Calculated properties

Within r²SCAN, La2MoO6 [P21/c] is found to have an average volume per atom of 15.0 Å^3/atom. In the lab, La2MoO6 (I-42m) shows a volume of 14.85 Å³/atom (diffraction).